crystal; symmetry; system; functional; remark; result; lab value
CuYSe2(1 0 0) slab; C2/m; outermost layer Cu, subsurface Se, from the bulk band edges; DFT (r2SCAN); -; surface ionization potential (IP) 5.2 eV; -
Mg6Li8Rb5H8F17; Amm2; -; hybrid DFT (HSE06); -; "computed minimum vertical gap between the valence and conduction bands 6.84 eV; computed energy gap including spin-orbit interaction 6.84 eV"; -
SnTe2Se6; C2/m; -; r²SCAN+rVV10; -; "exfoliation energy 18.6 meV/Å²; exfoliation energy E_exf 82 meV atom⁻¹; ionisation energy I of the free-standing layer 5.64 eV"; -
VCaGe3(11-20) slab; P63/mmc; film thickness 6.1 Å; DFT (r2SCAN); doubtful: the cells may be in different spin or electronic states, so their differences needn't come from the stated change; electron work function 4.6 eV; -
IrRhLaO6; P-31c; -; DFT (r2SCAN); -; "minimum Ir–O interatomic distance 1.95 Å; minimum Rh–O interatomic distance 2.00 Å; minimum La–O interatomic distance 2.44 Å"; -
Y3CTe2; C2/c; -; r²SCAN+rVV10; -; "small-sphere absorption in water over the 400–700 nm range 8.4 μm²/μm³; small-sphere absorption in water over the 700–1350 nm range 8.3 μm²/μm³"; -
Ga3Ni12Ge; P4/mmm; -; DFT (r2SCAN); -; "saturation magnetization 0.22 T; spin polarization at the Fermi level -65 %"; -
SnAlAu2Ba; Cmme; Ge-for-Sn substitution, 1-in-6 replacement; DFT (r2SCAN); -; "lattice constant a 6.724 Å; lattice parameter b 6.777 Å; cell length c 10.62 Å; average distance from the dopant site to its 4 nearest neighbors 2.818 Å; ΔV_atom/V_atom -1.103 %"; -
SnGa2ZnBa; Imm2; -; DFT (r2SCAN); -; "occupation n_5p per Ba atom 5.9; occupied Ba 5p band centre relative to E_F -13.84 eV; occupation n_3d per Zn atom 10; occupied Zn 3d band centre relative to E_F -7.67 eV; occupation n_4s per Ga atom 1.4; occupied Ga 4s band centre relative to E_F -6.01 eV"; -
CaTiIr2Ge; I-4m2; (100) surface, 4.0 Å film; DFT (r2SCAN); -; electron work function 3.5 eV; -
Ag2HgSnTe4; I-4; -; r²SCAN with the gap of HSE06, with independent particles; -; "extinction coefficient κ of the film at a wavelength of 365 nm 1.20; film refractive index at 365 nm 2.79"; -
NiCl2O8; R-3; -; rev-vdW-DF2; -; "interlayer sliding barrier 3.69 meV/Å²; energy barrier for interlayer sliding at the more resistant gap if two exist 3.69 meV/Å²"; -
CaSrSi; F-43m; -; DFT (r2SCAN); -; harmonic average of the effective mass of holes over crystal directions 0.640 m₀; -
RhV3Hf2; R-3m; -; DFT (r2SCAN); -; "width of the hyperbolic region 0.00 eV; ⟨ε_2^inter⟩ (800–2500 nm) 60"; -
OsHfGe; P-62m; -; DFT (r2SCAN); -; "occupation n_4p per Ge atom 3.0; occupied Ge 4p band centre relative to E_F -4.35 eV"; -
orthorhombic MoB; -; -1.6% isotropic strain within the (001) plane; DFT (r2SCAN); -; mean atomic volume 10 A^3/atom; unstrained MoB (I41/amd): volume 10.23 Å³/atom (diffraction)
GaFe2Sm5; I4/mcm; -; DFT (r2SCAN); -; bulk elastic modulus 48 GPa; -
DyLi2SbS4; P2/m; -; r²SCAN shifted to the HSE06 gap; -; "n_∞ 2.79; electronic contribution to the dielectric constant 7.79; index of refraction at 589 nm 3.11; long-wavelength refractive-index anisotropy 0.193; double refraction for 589 nm light 0.293; absorption threshold for vertical transitions at α = 1 μm⁻¹ 2.50 eV"; -
RhIrO4; Cmmm; -; DFT (r2SCAN); -; "stiffness matrix element C44 105 GPa; stiffness matrix element C55 128 GPa; stiffness matrix element C66 30.6 GPa"; -
ZnS; P3m1; -; DFT (r2SCAN); -; "distance to the convex hull 0.0 meV atom⁻¹; E_coh 3.19 eV atom⁻¹; ρ_calc 4.13 g/cc"; "ZnS (6H, P63mc): density 4.099 g/cm³; ZnS (zinc blende, F-43m): cohesive energy 609 kJ/mol"
Sc5GaTe4; R-3m; -; r²SCAN+rVV10; the magnetic order is undecided; net spin moment 0.1 μB per atom; -
NaPrSe2O8; P-1; Na-site vacancy, in equilibrium with the host's decomposition products; r²SCAN with HSE06 band edges; further charges may be stable; defect formation energy at mid-gap 0.65 eV; -
FeCa2O3; Immm; -; vdW-DF2; -; net spin moment 0.3 μB per atom; -
FrNO2; P3121; -; DFT (r2SCAN); -; "mean Bader atomic volume of francium 40.3 Å^3; mean Bader atomic volume of nitrogen 12.4 Å^3; mean Bader atomic volume of oxygen 16.5 Å^3"; -
ZnS0.875Te0.125/Al0.1875Ga0.8125P on ZnS0.875Te0.125(110); -; -; HSE06 + spin-orbit coupling; this method failed a lab check: barrier for electrons; CBO (Al0.1875Ga0.8125P − ZnS0.875Te0.125) 0.091 eV; -
Ca3Mn(SO4)2(OH)6·3H2O; P63/mmc; -; r²SCAN+U; -; "rms vibrational amplitude of calcium along a single axis at T = 298 K 0.092 Å; rms vibrational amplitude of manganese along a single axis at T = 298 K 0.074 Å; rms vibrational amplitude of hydrogen along a single axis at T = 298 K 0.171 Å; rms vibrational amplitude of sulfur along a single axis at T = 298 K 0.084 Å; rms vibrational amplitude of oxygen along a single axis at T = 298 K 0.115 Å"; -
BiTeF; P63mc; -; DFT-PBEsol; -; heat of formation -1.1 eV atom⁻¹; -
NbSrO2N; P42/mcm; -; DFT (r2SCAN); -; "m_e* (DOS) 1.3 m₀; effective DOS N_c (T = 300 K) 3.6e+19 per cm³; energy separation to the next conduction band 0.00 eV; hole effective mass m_h* 0.43 m₀; hole density-of-states effective mass 1.3 m₀; N_V (300 K) 3.7e+19 per cm³"; -
antiperovskite SnY3C; -; -; DFT (r2SCAN); -; mean atomic volume 23 A^3/atom; -
AlGaZnTa; I-4m2; -; DFT (r2SCAN); -; "imaginary dielectric function ε_2 (interband only) at 3 eV 21; imaginary dielectric function ε_2 (interband only) at 5 eV 18"; -
AgKCO3; Ibca; N-for-O substitution (4-fold site), 1-in-12 replacement; DFT (r2SCAN); -; "total spin magnetic moment of the cell 1 μ_B; maximum spin magnetic moment on a single atom 0.416 μ_B"; -
LaThN2I; P21/m; -; r²SCAN+SOC; -; electron effective mass m* 0.91 m₀; -